Reported measurements

[measured] EuAgBi (P63/mmc, Z = 2): conventional cell volume = 167.7 Å³, or 27.94 Å³ per atom
[measured] Na3AuS2 (R-3c, hexagonal axes, Z = 6, single crystal, X-ray diffraction): conventional cell volume = 839 Å³, or 23.31 Å³ per atom
[measured] GaCuI4 (I-4, Z = 2, diffraction): conventional cell volume = 431 Å³, or 35.91 Å³ per atom
[measured] Pb3Si2O7 (R-3c, hexagonal axes, 216 atoms per cell, powder, Guinier X-ray diffraction): conventional cell volume = 3439 Å³, or 15.92 Å³ per atom